{"formula": "Hf3Pb", "sg": "Pm-3n", "xc": "PET-OMat-S (machine-learned potential)", "atomic volume [Å^3/atom]": 22.5}
{"formula": "InAl2As3", "sg": "Imm2", "xc": "DFT (r2SCAN)", "atomic volume [Å^3/atom]": 24.5}
{"formula": "orthorhombic Au3Y2Si", "sg": "Pmm2", "xc": "DFT (r2SCAN)", "atomic volume [Å^3/atom]": 20.9}
{"formula": "PbV2O6", "sg": "C222", "xc": "HISS", "atomic volume [Å^3/atom]": 14.9}
{"formula": "tetragonal Pb2CsBr5", "xc": "PBEsol, at 300 K with vibrations, on the crystal relaxed again in that", "atomic volume [Å^3/atom]": 35.1}
{"formula": "orthorhombic Mo3VTa4", "sg": "Pmmm", "xc": "DFT (r2SCAN)", "atomic volume [Å^3/atom]": 16.6}
{"formula": "K2MoI4Cl2", "sg": "C2/m", "xc": "r2SCAN+U+rVV10", "atomic volume [Å^3/atom]": 34.4}
{"formula": "tetragonal ZnNb4Ge", "sg": "P4/mcc", "xc": "DFT (r2SCAN)", "atomic volume [Å^3/atom]": 16.9}
{"formula": "tetragonal Ga2Ti6N", "sg": "I4/mmm", "xc": "DFT (r2SCAN)", "atomic volume [Å^3/atom]": 14.8}
{"formula": "tetragonal Ag2CaGeSi", "sg": "I4mm", "xc": "DFT (PBEsol)", "atomic volume [Å^3/atom]": 19.1}
{"formula": "monoclinic Bi7O5F11", "sg": "C2", "xc": "DFT (r2SCAN)", "atomic volume [Å^3/atom]": 14.9, "lab value": "volume 14.85 Å³/atom (293 K, diffraction)"}
{"formula": "monoclinic VFeCl6", "sg": "C2/c", "xc": "r2SCAN+U+rVV10", "atomic volume [Å^3/atom]": 23.1}
{"formula": "orthorhombic AlFeMn2", "sg": "Pmmm", "xc": "DFT (r2SCAN)", "atomic volume [Å^3/atom]": 13.3}
{"formula": "rhombohedral BeK2Rb2AsP", "sg": "R3m", "case": "-2% uniaxial strain along [11-20]", "xc": "PET-OMat-S (machine-learned potential)", "atomic volume [Å^3/atom]": 35.9}
{"formula": "monoclinic V4Cu3S8", "sg": "Cm", "xc": "DFT (r2SCAN)", "atomic volume [Å^3/atom]": 16.9, "lab value": "volume 16.02 Å³/atom (diffraction)"}
{"formula": "orthorhombic Mn3Ti3Sc2P4", "sg": "Pmm2", "xc": "SevenNet-l3i5 (machine-learned potential)", "atomic volume [Å^3/atom]": 14.5}
{"formula": "rhombohedral La2GeAt2", "sg": "R-3m", "xc": "r2SCAN+rVV10", "atomic volume [Å^3/atom]": 38.8}
{"formula": "rhombohedral HgMgTe2", "sg": "R3m", "xc": "HSEsol", "atomic volume [Å^3/atom]": 33.5}
{"formula": "triclinic AuSrF5", "sg": "P-1", "xc": "SevenNet-0 (machine-learned potential)", "atomic volume [Å^3/atom]": 19.1}
{"formula": "orthorhombic Sr3Sb2O", "sg": "Cmcm", "xc": "r2SCAN+rVV10", "atomic volume [Å^3/atom]": 29.3}
{"formula": "diamond (C)", "case": "-2.4% uniaxial strain along [111]", "xc": "DFT (r2SCAN)", "atomic volume [Å^3/atom]": 5.5, "lab value": "unstrained C (Fd-3m): volume 5.67 Å³/atom (313 K, diffraction)"}
{"formula": "monoclinic WAc2LiO6", "sg": "P2_1/c", "xc": "r2SCAN+U", "atomic volume [Å^3/atom]": 13.2}
{"formula": "orthorhombic Au2Ti3Ta", "sg": "Amm2", "xc": "DFT (PBEsol)", "atomic volume [Å^3/atom]": 16.6}
{"formula": "rhombohedral Tl4SeS", "sg": "R-3m", "xc": "DFT (PBEsol)", "atomic volume [Å^3/atom]": 30.2}